Computed values

We ran r2SCAN on intermetallic NiCu6Au12 (space group R-3) and found that its mean Bader charge (Ni) is 0.37 e, its mean Bader charge (Cu) is 0.37 e and its mean Bader charge (Au) is -0.21 e.

When YIr2O6 (space group P-31m) is calculated with Boltzmann equation in r²SCAN, the share of the lattice thermal conductivity that is tunnelling between modes at 300 K by the Boltzmann equation in r2SCAN is 2.00 % and the mean width of the phonons, as a share of their frequency, at 300 K by the Boltzmann equation in r2SCAN is 1.00 %.

When CuRh2Te4 (space group Fd-3m) is calculated with r2SCAN, the nearest neighbours (Cu–Te) is 2.57 Å and the nearest neighbours (Rh–Te) is 2.65 Å.

We ran r²SCAN+U shifted to the HSE06 gap on barium cobalt osmium oxide (BaCoOsO6) (space group P312) and found that its refractive index at long wavelengths is 2.45, its electronic permittivity is 6.02, its refractive index at 589 nm is 2.83, its birefringence at long wavelengths is 0.280, its birefringence at 589 nm is 0.299 and its onset of direct absorption at 1 per μm is 1.93 eV.

When Hf2SnGeO8 (space group I-4m2) is calculated with r2SCAN, the density is 7.598 g/cm³, the mean distance to the nearest neighbour is 1.883 Å, the lattice constant a is 6.726 Å, the lattice constant c is 6.533 Å, the mean distance from Ge to its 4 nearest neighbours is 1.756 Å and the mean distance from Sn to its 4 nearest neighbours is 1.919 Å.

When intermetallic La2IrPt3Al4 (space group P-4m2) is calculated with r2SCAN, the reflectance (450 nm) is 50 %, the reflectance (550 nm) is 53 %, the reflectance (633 nm) is 55 % and the reflectance (650 nm) is 56 %.

When CsSCN (space group Pnma) is calculated with optB86b-vdW, the bulk modulus is 15 GPa. As measured, CsSCN (Pnma) has a bulk modulus of 13.2 GPa (adiabatic).

When intermetallic La2Rh2In (space group P4/mbm) is calculated with r2SCAN, the reflectance (450 nm) is 52 %, the reflectance (550 nm) is 55 %, the reflectance (633 nm) is 57 % and the reflectance (650 nm) is 58 %.

We ran HSE06 on intermetallic Mn3Al (space group P6_3/mmc) (remark: not the ground state) and found that its net moment is 2.46 μB/atom.

When Si:H glass (91 at.% Si and 9 at.% H, ρ = 2.272 g/cm³) is calculated with r²SCAN with HSE06's shift (remark: a learned potential made the glass; this method failed a lab check: refractive index), the refractive index at 633 nm is 4.289.

We ran r²SCAN+rVV10 on cubic ZnS(100) covered by tetragonal Cu2ZnSnS4(100) and found that its shortest distance across is 2.26 Å.

We ran r²SCAN with HSE06 band edges on a vacancy on the P sublattice (V_P) in rubidium sodium zinc phosphide (RbNaZn2P2) (space group P-3m1) (in the growth that favours it most) (remark: further charges may be stable) and found that its formation energy with Fermi level at valence band top (charge -3) is 7.45 eV.

When F substituting for O (F_O) in strontium niobium oxide (Sr4Nb2O9) (space group P6_3/m) (site 6h at 0.45 0.04 0.25) is calculated with HSE06, the transition level above valence band (+1/0) is 4.30 eV, the transition level below conduction band (+1/0) is 1.12 eV, the transition level above valence band (0/-1) is 4.62 eV and the transition level below conduction band (0/-1) is 0.79 eV.

When intermetallic TaRuCoGa (space group P-42m) is calculated with HSE03, the calculated band gap is 0.00 eV.

When La4YCu5 (space group P4/mmm) is calculated with r2SCAN, the interband ε2 (3 eV) is 8.8 and the interband ε2 (5 eV) is 8.0.

When Dy2Fe2Si2C (space group C2/m) is calculated with r2SCAN (remark: 4f levels left out), the calculated band gap is 0.00 eV.

When Mn6SnPo4 (space group I4/mmm) is calculated with r²SCAN+rVV10, the largest atomic moment is 4.29 μB, the magnetisation is 0.00 T and the lead of parallel spins over the best other order is -285 meV per magnetic atom.

When Zn4AlGaO7 (space group P63/mmc) (+3% biaxial strain in the (0001) plane) is calculated with CHGNet 0.3.0+D3(BJ) (machine-learned potential), the energy relative to the unstrained cell is 16.03 meV/atom and the mean in-plane stress, positive in tension is 7.301 GPa.

We ran r²SCAN+U on lithium lanthanum tungsten oxide (LiLa2WO6) (space group P2_1/c) and found that its Neel temperature is 6.4 K, its mean field temperature is 8.1 K, its Curie Weiss temperature is -0.50 K, its magnon bandwidth is 6.2 meV, its fastest magnon speed is 1.6 km/s and its slowest magnon speed is 1.3 km/s.

We ran HSE06 on Sr2CuP2O8 (space group C2/m) and found that its onset of strong absorption (10 per μm) is 4.340 eV, its reflectance at 589 nm is 5.935 %, its refractive index at 589 nm is 1.644, its extinction coefficient at 589 nm is 0.000, its refractive index at 193 nm is 1.648 and its extinction coefficient at 193 nm is 0.131.

When intermetallic Sr2AgSn3 (space group Cm) is calculated with r2SCAN, the elastic constant (C11) is 67.1 GPa, the elastic constant (C12) is 37.8 GPa, the elastic constant (C13) is 20.8 GPa, the elastic constant (C22) is 64.8 GPa, the elastic constant (C23) is 32.0 GPa and the elastic constant (C33) is 82.4 GPa.

When calcium tungsten boride (CaW2B6) (space group Immm) is calculated with r2SCAN, the shear modulus is 169 GPa, the Young's modulus is 411 GPa, the Poisson ratio is 0.21, the density is 8.39 g/cm³, the hydrostatic bulk modulus is 237 GPa and the universal anisotropy index is 0.18.

We ran r2SCAN on intermetallic Sc3Zn2In3 (space group P-62m) (remark: metallic, and in good metals electrons carry most of the heat) and found that its bulk over shear modulus is 1.74, its longitudinal sound speed is 4.65 km/s, its transverse sound speed is 2.66 km/s, its mean sound speed is 2.95 km/s, its Debye temperature is 321 K and its minimum lattice thermal conductivity is 0.74 W/(m K).

We ran HSE06 on NaSb(SO4)2 (space group C2/m) and found that its calculated band gap is 4.76 eV.